DFT-HSE06 gives Ca2Bi10O17 (Cm) a computed least direct gap of 2.14 eV, a computed band gap with spin-orbit coupling of 2.09 eV and a computed least direct gap with spin-orbit coupling of 2.11 eV.
DFT-HSE06 gives Pb2V2O7 (P21/c) a computed least direct gap of 4.09 eV, a computed band gap with spin-orbit coupling of 3.97 eV and a computed least direct gap with spin-orbit coupling of 3.98 eV.
GW (G0W0 from r2SCAN) gives monoclinic GaAlO3 (C2/m, monoclinic) a computed least direct gap of 6.34 eV, a quasiparticle weight at valence top of 0.80, a quasiparticle weight at conduction bottom of 0.85, a computed band gap with spin-orbit coupling of 6.20 eV and a computed least direct gap with spin-orbit coupling of 6.34 eV. When GaAlO3 (alloy, R-3c) is measured, the band gap is 6.45 eV (film, XPS energy-loss onset).
DFT-HSE06 gives GdAl3(BO3)4 (GAB) (R32, rhombohedral) a computed least direct gap of 7.28 eV. Measurements on it find an optical gap of 7.08 eV (UV transmission cut-off edge).
DFT-HSE06 predicts that Ag1 Cl4 Rh1 (C2/m, monoclinic) has a computed least direct gap of 2.30 eV and a computed band gap with spin-orbit coupling of 1.91 eV.
r2SCAN+rVV10 gives Br6 Ca1 Sr1 Tl2 (R3, rhombohedral) a computed least direct gap of 4.46 eV and a computed band gap with spin-orbit coupling of 4.03 eV.
DFT-HSE06 predicts that F3 Fe1 Li1 (P2_1/m, monoclinic) has a computed least direct gap of 3.74 eV.
r2SCAN+U gives Fe1 O24 P6 Ta3 (R3, rhombohedral) a computed least direct gap of 3.40 eV and a computed band gap with spin-orbit coupling of 3.35 eV.
r2SCAN+rVV10 predicts that I6 Li2 Se1 (R-3, rhombohedral) has a computed least direct gap of 1.78 eV and a computed band gap with spin-orbit coupling of 1.50 eV.
DFT-HSE06 gives O7 Sr1 V3 (Pmmn, orthorhombic) a computed least direct gap of 3.91 eV, a density of 3.81 g/cm³ and an energy above competing phases of -10 meV/atom.
HSE06+D3 predicts that Ga4 Sb2 Sn1 Te1 (I-42m, tetragonal) has a computed least direct gap of 1.00 eV, a computed band gap with spin-orbit coupling of 0.78 eV, a density of 5.67 g/cm³ and an energy above competing phases of 25 meV/atom.
DFT-HSE06 gives Ca5 O6 V1 (C2/m, monoclinic) a computed least direct gap of 3.22 eV.
DFT-HSE06 predicts that Ca1 In2 P2 (P6_3/mmc, hexagonal) has a computed least direct gap of 1.26 eV.
DFT-HSE06 gives Ca1 Cl3 H4 N1 (Pmc2_1, orthorhombic) a computed least direct gap of 6.44 eV and a computed band gap with spin-orbit coupling of 6.43 eV.
DFT-HSE06 gives Ba1 Bi1 Se3 (C2/m, monoclinic) a computed least direct gap of 1.46 eV, a computed band gap with spin-orbit coupling of 1.03 eV and a computed least direct gap with spin-orbit coupling of 1.10 eV. As measured, Ba1 Bi1 Se3 (orthorhombic Ba1 Bi1 Se3 type, P212121) has a band gap of 0.9 eV (powder, 300 K, diffuse reflectance).
DFT-HSE06 gives Al4 Ga1 P5 (Cmc2_1, orthorhombic) a computed least direct gap of 2.88 eV and a computed band gap with spin-orbit coupling of 2.51 eV.
DFT-HSE06 gives Ba1 Ca1 O6 Sn2 (P4/mmm, tetragonal) a computed least direct gap of 3.75 eV.
DFT-r2SCAN gives Cs4TeO5 (I4) a computed least direct gap of 2.44 eV.
DFT-HSE06 predicts that F12 In3 Rb1 Tl2 (R-3m, rhombohedral) has a computed least direct gap of 5.28 eV, a computed band gap with spin-orbit coupling of 5.15 eV and a computed least direct gap with spin-orbit coupling of 5.24 eV.
DFT-HSE06 gives C22H20CuN4O6 (P-1, triclinic) a computed least direct gap of 3.35 eV.
DFT-HSE06 predicts that Ge2 K2 Na4 O7 (P2_1, monoclinic) has a computed least direct gap of 4.92 eV and a computed band gap with spin-orbit coupling of 4.87 eV.
DFT-HSE06 predicts that C8H16Cl3N4S2Sb (P-1, triclinic) has a computed least direct gap of 3.91 eV, a computed band gap with spin-orbit coupling of 3.72 eV and a computed least direct gap with spin-orbit coupling of 3.80 eV.
DFT-HSE06 predicts that As1 Cd2 Cl1 (Pmma, orthorhombic) has a computed least direct gap of 1.87 eV and a computed band gap with spin-orbit coupling of 1.67 eV.
DFT-HSE06 gives Au1 H3 K2 (C2/c, monoclinic) a computed least direct gap of 1.84 eV, a computed band gap with spin-orbit coupling of 1.78 eV and a computed least direct gap with spin-orbit coupling of 1.80 eV.
DFT-HSE06 predicts that Ce2 Cl5 F2 (Cmmm, orthorhombic) has a computed least direct gap of 0.26 eV.
DFT-HSE06 gives CuAu-ordered copper gallium diselenide a computed least direct gap of 0.95 eV. In the lab, CuGaSe2 (I-42d) shows a band gap of 1.6 eV.
DFT-HSE06 gives B1 I6 Na3 (C2/m, monoclinic) a computed least direct gap of 3.17 eV.
DFT-HSE06 predicts that B1 O3 Pu1 (P2_1/m, monoclinic) has a computed least direct gap of 3.31 eV.
r2SCAN0 gives In1 K1 O6 Te2 (Pnma, orthorhombic) a computed least direct gap of 5.15 eV.
DFT-HSE06 gives Co1 O8 Re2 (P-3m1, trigonal) a computed least direct gap of 3.88 eV and a computed band gap with spin-orbit coupling of 3.82 eV.
DFT-HSE06 predicts that Ba3 F2 O12 Ta4 (R-3m, rhombohedral) has a computed least direct gap of 5.10 eV and a computed band gap with spin-orbit coupling of 4.72 eV.
DFT-HSE06 gives KCu3S2 (C2/m) a computed least direct gap of 1.62 eV and a computed band gap with spin-orbit coupling of 1.53 eV. In the lab, it shows a band gap of 1.46 eV (powder, UV-vis absorption).